Compound & Symmetry & Case & Method & Remark & Calculated bandgap [eV] & measured \\
\hline
FeC2N2S2 & #2 & - & HSE06 & - & 2.77 & FeC2N2S2 (C2/m): band gap = 3.2 eV (powder, diffuse reflectance) \\
AuGaTe2 & #122 & - & BLYP+D4 & - & 0.00 & - \\
Ti8Mo2Ir & #12 & - & r2SCAN & - & 0.00 & - \\
Be2GeO4 & R-3 & - & HSE06 & - & 6.25 & - \\
In2Al3N5 & #12 & biaxial ε_∥ = +2%, (001) plane & GW (G₀W₀@r2SCAN) & - & 3.03 & - \\
Rb2Te3 & Pnma & - & HSE06 & - & 1.38 & - \\
HfFeRhGa & #216 & - & HSE06 & - & 0.00 & - \\
AlVCl6 & #15 & - & HSE06 & - & 2.88 & - \\
B1 YN & - & +1.5% equibiaxial strain in (001), other strain components zero & r2SCAN & - & 0.56 & unstrained YN (Fm-3m): band gap = 1.5 eV \\
Li2InGaSe4 & I-4 & - & HSE06 & - & 2.85 & - \\
NaAuF6 & #166 & pressurized to 1.5 GPa & M06 & - & 5.39 & - \\
Cs2Ga6Ge3S14 & #164 & - & HSE06 & - & 2.37 & - \\
AlPo & P63/mmc & - & HSE06 & - & 1.13 & - \\
Pt3Zn & #65 & - & r2SCAN & - & 0.00 & - \\
Rb2GeAs2Se6 & #147 & - & HSE06 & - & 0.91 & - \\
Al4C2SSe & I-4 & +1.8% shear strain between [100] and [001] & GW (G₀W₀@r2SCAN) & - & 2.44 & - \\
NpS2 & #225 & - & HSE06 & - & 1.89 & - \\
ThTaN3 & #62 & - & HSE06 & - & 1.53 & - \\
Mg2SnGeO6 & #12 & - & HSE06 & - & 4.19 & - \\
Na3IO4 & #31 & - & HSE06 & - & 3.23 & - \\
CsKGa2Br8 & #148 & - & HSE06 & - & 4.94 & - \\
YTi0.625V0.375O3 & #62 & substitutionally disordered alloy & HSE06 & - & 0.95 & - \\
NaUI4Br2 & C2 & - & HSE06 & - & 1.96 & - \\
SrGaScS4 & #125 & - & r2SCAN+D3(BJ)-ATM+SOC & - & 3.12 & - \\
CsRbK2Se2 & #99 & - & r2SCAN & - & 2.42 & - \\
Zn2TeSe & #115 & - & r2SCAN+rVV10 & - & 1.47 & ZnSe0.5Te0.5 (alloy, F-43m): band gap = 2.3 eV \\
MgNiSiO4 olivine & - & - & r2SCAN+U & - & 4.04 & - \\
Mg2AgO6Br & #146 & - & HSE06 & - & 0.00 & - \\
Na3CoSn3S8 & R-3m & - & r2SCAN & - & 0.31 & - \\
Pt11SeS24 & R-3 & no spin & rev-vdW-DF2 & - & 0.42 & - \\
Ca2TaO3 & #12 & in the Ca2VO3 lattice & HSEsol & doubtful: a missing or small moment may come from starting with too little spin, or none & 0.00 & - \\
Cs2Hg2Se3 & #12 & - & HSE06 & - & 1.12 & - \\